DFT results

Within r²SCAN+rVV10, As4 Mg3 Rb2 Si1 (C222) is found to have a formation enthalpy of -0.7 eV/atom.

B1 Fe6 Ge2 (P-62m) was studied in DFT-PBEsol, where its formation enthalpy equals -0.2 eV/atom.

Within DFT-r2SCAN, Cl1 In5 S5 (P21/m) is found to have a formation enthalpy of -0.8 eV/atom.

Within DFT-r2SCAN, Al1 In1 Mn1 S4 (Pnma) is found to have a formation enthalpy of -1.0 eV/atom.

Within DFT-r2SCAN, TaGa2Ge2 (Pnma) is found to have a formation enthalpy of -0.1 eV/atom.

Al1 B2 Fe1 O6 (R-3) was studied in DFT (LDA) (remark: not the ground state; doubtful: it includes the strain energy of another functional's geometry), where its formation enthalpy equals -2.5 eV/atom.

Within DFT-r2SCAN, a substitutionally disordered alloy of C0.967Sn0.033 (Fd-3m) is found to have a formation enthalpy of 0.5 eV/atom.

Within DFT-r2SCAN, In1 Ir1 Sn3 (Pmma) is found to have a formation enthalpy of -0.1 eV/atom.

C1 La2 Mn1 Zn1 (P4/mmm) was studied in DFT-r2SCAN, where its formation enthalpy equals -0.3 eV/atom.

Within PBEsol+SOC, MoAlGe (I4mm) is found to have a formation enthalpy of -0.2 eV/atom.

Within r²SCAN+U, Na4 Np1 O5 (I4/m) is found to have a formation enthalpy of -2.4 eV/atom. When Na4 Np1 O5 (I4/m) is measured, the formation enthalpy is -2300 kJ/mol (298.15 K, solution calorimetry).

Within DFT-r2SCAN, Mn4 Ni15 Ta1 (P4/mmm) is found to have a formation enthalpy of -0.2 eV/atom.